Computed values

Q: What does r²SCAN give for K4Li2TiGe4O13 [P4nc]?
A: The DOS effective mass m$_{d}$* of the conduction band is 0.72 m₀, the effective density of states in the conduction band at room temperature is 1.5e+19 cm⁻³, the energy difference between the first and second conduction bands is 0.12 eV, the hole mass is 10 m₀, the hole DOS mass m$_{dh}$ is 15 m₀ and the N$_{v}$ at room temperature is 1.5e+21 cm⁻³.

Q: What does vdW-DF give for SrMnHgGa2 [P4/mmm]?
A: The mean density of states in a window of roughly ±0.2 eV centred on E$_{F}$ is 0.383 states/eV per atom, the DOS spin polarization near E$_{F}$ is -12.89 % and the maximum local spin moment is 1.523 μB.

Task: estimate the r²SCAN result for KAuF$_{4}$ [I4/mcm].
Answer: K-projected mean phonon frequency 136 cm^-1, Au-projected mean phonon frequency 140 cm^-1 and F-projected mean phonon frequency 298 cm^-1

Task: estimate the DD-RSH-CAM result for monoclinic Ba$_{2}$BiTaO$_{6}$ ((100)-plane biaxial strain: +3%, cell clamped out of plane).
Answer: theoretical VBM–CBM gap 4.27 eV
In the lab, Ba2BiTaO6 (R-3) shows a band gap of 3.2 eV (film, 40 nm, optical absorption).

Task: estimate the r2SCAN+rVV10 result for corundum-type Mg$_{4}$Nb$_{2}$O$_{9}$.
Answer: volume per atom 10.7 Å3/atom
Measurements on Mg4Nb2O9 (P-3c1) find a volume of 10.79 Å³/atom (diffraction).

Q: What does r²SCAN give for Ta$_{5}$CrRu$_{4}$ [P4/mmm]?
A: The D(E$_{F}$) is 0.42 per eV per atom.

Q: What does r²SCAN give for RbGdO$_{2}$ [R$\bar{3}$m] (at a temperature of 300 K)?
A: The median speed of heat-carrying phonons along the lowest-κ direction is 1.6 km s⁻¹ and the median relaxation time τ of the heat carriers in the most thermally resistive direction is 12 ps.

Q: What does r2SCAN+U give for FeV6Sb3O24 [R3]?
A: The saturation magnetization is 0.11 T.

Task: estimate the r2SCAN+rVV10 result for UCa₂Cs₃S₆ [C2/m].
Answer: V$_{zz}$(Ca) 1.11 ×10²¹ V/m², EFG asymmetry parameter η at the Ca site 0.21, magnitude of C$_{Q}$(Ca) 1.10 MHz and max. NQR freq. (Ca) 0.234 MHz

Q: What does r²SCAN give for Sc$_{3}$TiAl$_{4}$ [P4/mmm]?
A: The nearest-neighbour Ti–Al distance is 2.76 Å and the nearest-neighbour Sc–Al distance is 2.91 Å.

Task: estimate the HSE result for a Te-on-Zn antisite defect (TeZn) in wurtzite ZnTe [P6$_{3}$mc].
Answer: (+2/+1) defect level above the top of the valence band 0.11 eV, (+2/+1) defect level below the bottom of the conduction band 2.24 eV, (+1/0) defect level above the top of the valence band 0.41 eV, (+1/0) defect level below the bottom of the conduction band 1.93 eV, (0/-1) defect level above the top of the valence band 1.54 eV and (0/-1) defect level below the bottom of the conduction band 0.81 eV

Q: What does r2SCAN shifted to the HSE06 gap give for Mg$_{7}$(HPO$_{4}$)$_{4}$(PO$_{4}$)$_{2}$ [P$\bar{1}$]?
A: The n (λ = 589 nm, E at 22° to a) is 1.58, the n(589 nm) at 35° from c is 1.60 and the RI at 589 nm (vibration direction 35° from b) is 1.61.

Q: What does r²SCAN give for CuAu-ordered Al$_{0.5}$Ga$_{0.5}$N (superlattice with 1/1 periodicity)?
A: The volume per atom is 10.9 Å3/atom.

Q: What does r2SCAN+rVV10 give for the 2D heterostructure Mo$_{x}$W$_{1-x}$Se$_{2}$ (x = 0.25)/HfS$_{2}$?
A: The E$_{b}$ is 15.7 meV Å⁻², the interlayer distance d is 3.44 Å and the interface dipole (ID) is -0.0716 eV.

Q: What does r²SCAN give for SrAlGe [P6$_{3}$/mmc]?
A: The E$_{f}$ is -0.56 eV atom⁻¹.

Q: What does r2SCAN+rVV10 and r2SCAN give for KLaSiSe$_{4}$ [P2$_{1}$]?
A: The C$_{11}$ is 53.4 GPa, the C$_{12}$ is 14.0 GPa, the C$_{13}$ is 13.9 GPa, the C$_{22}$ is 50.1 GPa, the C$_{23}$ is 10.1 GPa and the C$_{33}$ is 36.5 GPa.

Task: estimate the HSE result for RbPdH$_{3}$ [P6$_{3}$/mmc].
Answer: theoretical VBM–CBM gap 0.00 eV

Q: What does HSE give for TiWMoAl [F-43m]?
A: The theoretical VBM–CBM gap is 0.00 eV.

Task: estimate the r2SCAN with HSE06 band edges result for interstitial B in Li6Ho(BO3)3 [P21/c] (remark: further charges may be stable).
Answer: number of unpaired electrons (q = +3) 0.00, number of unpaired electrons (q = +1) 0.00, number of unpaired electrons (q = -1) 0.00, number of unpaired electrons (q = -2) 1 and number of unpaired electrons (q = -3) 0.00

Q: What does r2SCAN+rVV10 give for C$_{10}$H$_{10}$F$_{6}$O [P$\bar{1}$]?
A: The E_above_hull is 284 meV per atom, the atomization energy per atom is 4.64 eV atom⁻¹ and the crystal density is 1.77 g/cc.

Task: estimate the r2SCAN+rVV10 result for chalcopyrite ZnSnAs2 [I-42d].
Answer: linear thermal expansion coefficient α$_{a}$ at room temperature 6.8 ×10⁻⁶ K⁻¹, b-axis CTE at room temperature 6.8 ×10⁻⁶ K⁻¹ and linear thermal expansion coefficient along the c axis at room temperature 5.9 ×10⁻⁶ K⁻¹

Task: estimate the r2SCAN+rVV10 result for a (11$\bar{2}$0)-oriented surface of KVCl$_{6}$ [R$\bar{3}$].
Answer: E$_{surf}$ 0.15 J/m2

Task: estimate the r2SCAN+SOC result for hole-type charge carriers in SrAlB$_{3}$O$_{7}$ [Cmme].
Answer: maximum PF/τ at room temperature 19 ×10¹⁰ W/(m K² s), maximum PF/τ at 600 K 34 ×10¹⁰ W/(m K² s) and maximum PF/τ at 900 K 37 ×10¹⁰ W/(m K² s)

Task: estimate the r²SCAN result for MgPd$_{2}$Zn$_{2}$ [C2/m].
Answer: V$_{zz}$(Mg) 1.49 ×10²¹ V/m², EFG asymmetry parameter η at the Mg site 0.15, magnitude of C$_{Q}$(Mg) 7.17 MHz, max. NQR freq. (Mg) 2.14 MHz, V$_{zz}$(Pd) -6.96 ×10²¹ V/m² and EFG asymmetry parameter η at the Pd site 0.05